Simulation summary

Li₂Tl₂USe₄ (lithium thallium uranium selenide) (space group C2/m, #12); r²SCAN+rVV10; formation energy from the elements: -1.17 eV per atom
rhombohedral bismuth(III) iodide (space group R3̄, #148); HSE06+D3(BJ); incompressibility: 15 GPa [measured: bulk modulus = 11.7 GPa (trigonal BiI3-type (hR24), high-pressure powder XRD)]